When unstrained BaZrO3 (cubic perovskite, Pm-3m) is measured, the band gap is 4.74 eV (UV-visible transmittance). With HISS+SOC, we obtain for cubic BaZrO<sub>3</sub> (space group Pm-3m) (+4.5% shear strain between [110] and [001]) a calculated E<sub>g</sub> of 5.2 eV.